## SiO2 (Imma, orthorhombic)
HSE results
theoretical direct band gap: 7.27 eV
theoretical band gap in the presence of spin-orbit coupling: 7.27 eV
experimental value: SiO2 (P42/mnm): optical gap 8.75 eV (single crystal, 290 K, optical absorption threshold); SiO2 (phase not stated): band gap 9.0 eV (300 K)

## LaPt4Al6 (P-6m2, hexagonal)
r²SCAN results
Fermi-level density of states g(EF) in the presence of SOC: 0.38 per eV per atom
cohesion energy calculated with SO coupling: 5.28 eV per atom

## MoNiP2 (P6_3/mmc, hexagonal)
r²SCAN results
size of the Ni NMR quadrupolar coupling CQ: 7.87 MHz
highest NQR transition frequency for Ni: 3.94 MHz
principal EFG component Vzz at the P site: 1.21 ×10²¹ V/m²
phosphorus electric field gradient (EFG) asymmetry parameter: 0.00

## AuIn2 (Fm-3m, cubic)
SCAN results
enthalpy of formation: -0.4 eV per atom
experimental value: formation enthalpy -18 kcal/mol (298.15 K)

## C15 CuBe2, electrons in the conduction band
r2SCAN + SOC results
remark: The undoped crystal's own electrons and holes change the coefficient by 10 μV/K or more up to 10²¹ per cm³ at 300 K, up to 10²¹ at 600 K and up to 10²¹ at 900 K, and the second set's often at heavier doping and lower temperature too. Those values hang on the overlap, and on giving electrons and holes the same relaxation time. r2SCAN can close a real gap
Seebeck coefficient α for a doping density of 1e+18/cm³ at 300 K: 0 μV K⁻¹
Seebeck coefficient α for a doping density of 1e+19/cm³ at 300 K: 0 μV K⁻¹
Seebeck coefficient α for a doping density of 1e+20/cm³ at 300 K: 0 μV K⁻¹
Seebeck coefficient α for a doping density of 1e+21/cm³ at 300 K: -1 μV K⁻¹

## Ca7CuPt2O12 (C2, monoclinic)
r²SCAN results
principal EFG component Vzz at the Cu site: -7.00 ×10²¹ V/m²
copper electric field gradient (EFG) asymmetry parameter: 0.29
size of the Cu NMR quadrupolar coupling CQ: 37.2 MHz
highest NQR transition frequency for Cu: 18.9 MHz

## Li12Pa3MoSe16 (P1, triclinic)
r²SCAN results
enthalpy of formation: -1.4 eV per atom

## monoclinic CrCl3, on the r2SCAN+U+rVV10 structure
G0W0@r2SCAN results
theoretical direct band gap: 4.14 eV
experimental value: optical gap 3.1 eV (monoclinic layered, optical transmission)

## Pd3P2S8 (P-3m1, trigonal)
r2SCAN+rVV10 results
volume: 23 Å³/atom
experimental value: volume 22.54 Å³/atom (diffraction)

## Ti4O7 (C2/m, monoclinic)
r2SCAN+U results
magnetic moment per atom: 0.0 μB/atom

## BaMgGeS4 (P2_1/m, monoclinic)
r2SCAN+rVV10 results
elastic tensor component C11: 67.1 GPa
elastic tensor component C12: 15.3 GPa
elastic tensor component C13: 33.1 GPa
elastic tensor component C22: 76.2 GPa
elastic tensor component C23: 11.7 GPa
elastic tensor component C33: 88.3 GPa

## Cu2HfSe3 (C2/m, monoclinic)
HSE06 with spin-orbit coupling results
HSE06 direct–fundamental gap difference including SOC: 0.29 eV
Eg(HSE06) − Eg(HSE06+SOC): 0.06 eV

## BaIrZn3 (Imma)
r²SCAN results
enthalpy of formation: -0.4 eV per atom

## Tl2PaTaO8 (Cmmm, orthorhombic)
r²SCAN results
hole effective mass along the a axis: 0.36 m_0
mh* along c: 3.1 m_0
hole effective mass along b: 13 m_0

## Ba3Ir(CN)3 (P63/m)
HSE06 + SOC results
σa/τ (undoped, 600 K): 0.00015 ×10¹⁸ per Ω m s
σa/τ (undoped, 900 K): 0.010 ×10¹⁸ per Ω m s
intrinsic c-axis conductivity normalised by the relaxation time τ at 600 K: 0.00012 ×10¹⁸ per Ω m s
intrinsic c-axis conductivity normalised by the relaxation time τ at 900 K: 0.0082 ×10¹⁸ per Ω m s

## MgCd2ZnS4 (Pm)
GGA-PBEsol results
remark: without LO-TO splitting
highest Γ-point phonon frequency: 334 cm-1